## LaAu2Sn2 (P4/nmm)
r2SCAN results
reflectivity (450 nm): 55 %
reflectivity (550 nm): 56 %
reflectivity (633 nm): 57 %
reflectivity (650 nm): 57 %

## orthorhombic GaNbGe (Cmcm, No. 63)
r2SCAN+rVV10 results
modulus of elasticity in shear: 99 GPa
Young's modulus E: 242 GPa

## monoclinic UCs4Br7 (C2/m, No. 12)
r2SCAN+U results
minimum uranium–bromine bond distance d_min: 2.88 Å
minimum cesium–bromine bond distance d_min: 3.52 Å

## orthorhombic AlPd2Pr (Pnma, No. 62)
r2SCAN results
modulus of elasticity in shear: 31.8 GPa
Young's modulus E: 86.4 GPa
Poisson's ratio ν: 0.36
mass density: 8.07 g/cm³
hydrostatic bulk modulus: 99.3 GPa
universal elastic anisotropy (A_U): 0.54

## Y2CS (R-3m), (10-11) surface, ending in half a plane of S over Y, from the bulk band edges
r2SCAN results
conduction band minimum below the vacuum level: 3.89 eV

## C4H5N3O4S (P21/c)
r2SCAN+rVV10 results
mean C Bader volume: 6.2 Å³
mean H Bader volume: 2.6 Å³
mean O Bader volume: 16.2 Å³
mean N Bader volume: 14.3 Å³
mean S Bader volume: 21.8 Å³

## monoclinic Na2CrCO7P (P21/m, No. 11)
r2SCAN+U results
mean Na Bader volume: 8.4 Å³
mean Cr Bader volume: 8.1 Å³
mean C Bader volume: 3.4 Å³
mean P Bader volume: 2.8 Å³
mean O Bader volume: 15.9 Å³

## tetragonal AgScY (I4mm, No. 107)
AM05 results
calculated bandgap: 0.00 eV

## SrAs2O6 (P-31m)
r2SCAN results
magnetization M: 0.00 Bohr magnetons per atom

## triclinic CAs2O5 (P1, No. 1)
r2SCAN and r2SCAN+rVV10 results
remark: signs depend on the cell's orientation
Pockels coefficient r12: -2.63 pm/V
Pockels coefficient r32: 2.44 pm/V
Pockels coefficient r53: -2.08 pm/V
Pockels coefficient r13: 1.85 pm/V
Pockels coefficient r33: -0.78 pm/V
Pockels coefficient r41: -0.76 pm/V

## half-Heusler SnAuMg
r2SCAN, for the best-conducting or the mean polarisation results
ħω_p of the lowest plasmon (most conductive polarisation or polarisation average): 2.13 eV

## Li2MgMnF6 (R3)
r2SCAN+U results
principal component of the electric field gradient at the magnesium site: 0.19 ×10²¹ V/m²
Mg quadrupolar asymmetry parameter η_Q: 0.00
absolute value of the nuclear quadrupole coupling constant of magnesium: 0.913 MHz
highest NQR transition frequency for Mg: 0.274 MHz
principal component of the electric field gradient at the manganese site: 1.11 ×10²¹ V/m²
Mn quadrupolar asymmetry parameter η_Q: 0.00

## cubic Al4Au4Sr3 (I-43m, No. 217)
r2SCAN results
perceptual lightness L*: 80
CIELAB a* (+ red, − green): 2
CIE b*: 1
chroma C*: 2

## monoclinic NpK2SbSe4 (P2/m, No. 10)
r2SCAN+rVV10 results
site-resolved magnetic moment (Np): 3.74 μB

## tetragonal RbCs3N6Cl2 (P4, No. 75)
HSE06+BSE results
exciton binding energy (lowest direct state): 2.595 eV
RI at 589 nm (incl. excitons): 1.779

## Cu4Mn3Ge2, film, in (10-10) orientation,, about 12 Å thick (on the ordered crystal's own axes), with Ni for the outermost Cu
r2SCAN results
DOS near E_F (about ±0.2 eV): 0.464 states/eV per atom
near-E_F spin polarization: -30.18 %
maximum local spin moment: 4.012 μB

## orthorhombic GaRb3Sb2 (Ibam, No. 72)
r2SCAN+rVV10 results
energy above hull (E_hull): 24 meV per atom
crystal binding energy relative to isolated atoms: 2.37 eV per atom
mass density: 3.90 g/cm³
formation energy with SOC: -0.519 eV per atom

## rhombohedral GaIrNiBa (R3m, No. 160)
r2SCAN results
ρλ along the worst axis: 108 ×10⁻¹⁶ Ω m²

## monoclinic UCuK2Cl8 (P2/m, No. 10)
r2SCAN+U results
K 3p orbital occupancy per atom: 6.0
occupied K 3p band centre relative to the VBM: -13.12 eV
Cu 3d orbital occupancy per atom: 9.6
occupied Cu 3d band centre relative to the VBM: -0.68 eV
U 6d orbital occupancy per atom: 2.4
U 5f orbital occupancy per atom: 2.6

## NdCoGe (P4/nmm)
r2SCAN results
bare Drude plasma energy: 1.88 eV
lowest plasmon energy ħω_pl: 14.89 eV
solar absorptance α_s (opaque): 52 %
visible light transmission (VLT) through a 10 nm film: 34 %
interband ε_2 averaged over 800–2500 nm: 27

## Mg7Si2O14H6 phase A
r2SCAN results
atomic volume: 8.8 Å^3/atom
experimental value: volume = 8.81 Å³/atom (diffraction)

## Ca2Ag4InAl3 (P-4m2)
r2SCAN results
ε_1 at 633 nm: -14
imaginary relative permittivity (2nk) at 633 nm: 15

## tetragonal TaAmRa2O6 (I4/m, No. 87)
r2SCAN results
formation energy per atom: -3.20 eV per atom

## rhombohedral AlInPAs (R3m, No. 160), -0.5% biaxial strain in the (0001) plane
r2SCAN results
remark: without LO-TO splitting
ω_max(Γ): 420 cm^-1